Electrons in ThNCl [P4/nmm] was studied in r²SCAN with spin–orbit coupling, where its peak thermoelectric power factor per relaxation time at 300 K equals 3.6 ×10¹⁰ W/(m K² s), its peak thermoelectric power factor per relaxation time at 600 K equals 9.7 ×10¹⁰ W/(m K² s) and its peak thermoelectric power factor per relaxation time at 900 K equals 17 ×10¹⁰ W/(m K² s).
Within r²SCAN+U, CuV5O12 [C2] is found to have a calculated smallest direct band-gap energy Eg,dir of 0.24 eV.
Within SevenNet-l3i5 (machine-learned potential), SnNbBa2O6 [P4/mmm, #123] is found to have a mean atomic volume of 14.8 Å3/atom.
Pr2C3O9 [I2_13, #199] was studied in r²SCAN (remark: 4f levels left out), where its energy above the convex hull equals 0.0 meV per atom and its crystal density equals 3.63 g/cm^3.
Within r²SCAN, a self-trapped electron polaron in double perovskite ScBa2SbO6 is found to have a polaron stabilization energy of 0.63 eV, a trap level below the conduction band edge of 2.02 eV and a structural distortion energy ΔE_dist of 1.39 eV.
Within r²SCAN, SrCa2Ag2Al7 [R-3m] is found to have an imaginary part of the dielectric constant due to interband transitions at 3 eV of 12 and an imaginary part of the dielectric constant due to interband transitions at 5 eV of 4.4.
Interstitial hydrogen (H(i)) in SnZnBaS4 [Fdd2, #43] was studied in r²SCAN+rVV10 with HSE06 band edges, where its ZPL position for hole capture by a center of charge -1 equals 1.71 eV and its Franck–Condon shift for hole capture at charge -1 equals 1.17 eV.
Within HSE06+D3, zinc-blende ZnPo is found to have a mean atomic volume of 30.4 Å3/atom. Experiment gives it a volume of 31.39 Å³/atom (diffraction).
the InAs0.0625Sb0.9375/In0.8125Ga0.1875Sb interface (substrate: InAs0.0625Sb0.9375(001)) was studied in HSE06 with spin–orbit coupling (remark: a layer has next to no gap), where its conduction band offset of In0.8125Ga0.1875Sb with respect to InAs0.0625Sb0.9375 equals 0.056 eV, its valence band offset of InAs0.0625Sb0.9375 with respect to In0.8125Ga0.1875Sb equals -0.050 eV, its calculated band gap Eg of InAs0.0625Sb0.9375 equals 0.006 eV and its calculated band gap Eg of In0.8125Ga0.1875Sb equals 0.012 eV.
A tin-for-bismuth substitution (Sn(Bi)) in Bi2S6O21 [P-1, #2] (site 2i at 0.33 0.41 0.72) was studied in r²SCAN with HSE06 band edges, where its zero-phonon energy for electron capture at a centre of charge 0 equals 3.64 eV, its Franck–Condon shift for electron capture at charge 0 equals 1.49 eV, its average phonon energy ⟨ħω⟩ for electron trapping at a defect of charge 0 equals 71 meV, its Huang–Rhys factor (lower bound) for electron capture in the 0 charge state equals 21.0, its classical barrier height Eb for radiationless electron capture at defect charge 0 equals 0.77 eV and its vertical emission energy for radiative electron capture by the 0 state equals 2.15 eV.
Within revTPSS, ScYO4 [Cm] is found to have a ΔHf of -2.95 eV per atom.
Negative charge carriers (e⁻) in Ta2NdCsO7 [P4/mmm, #123] was studied in HSE, where its absolute Seebeck coefficient S(T = 900 K) at doping level N = 1e+18 cm⁻³ equals -578 μV/K, its absolute Seebeck coefficient S(T = 900 K) at doping level N = 1e+19 cm⁻³ equals -380 μV/K, its absolute Seebeck coefficient S(T = 900 K) at doping level N = 1e+20 cm⁻³ equals -189 μV/K and its absolute Seebeck coefficient S(T = 900 K) at doping level N = 1e+21 cm⁻³ equals -55 μV/K.
Within r²SCAN, Mg2MoO5 [Cmcm] is found to have a ΔHf of -2.57 eV per atom.
AuRuTa2 [P4/nmm, #129] was studied in r²SCAN, where its crystal density equals 16.35 g/cm^3, its E_compound − E_competing phases equals 48 meV per atom, its atomisation energy per atom equals 6.65 eV per atom and its electronic DOS g(EF) equals 0.59 per eV per atom.
non-crystalline Fe0.57Co0.3Ta0.13 was studied in r²SCAN (remark: a learned potential made the glass; some cells are partly ordered), where its volumetric mass density equals 9.73 g/cm^3.
half-Heusler PtHfGe was studied in r²SCAN, where its VB1–VB2 splitting equals 0.00 eV.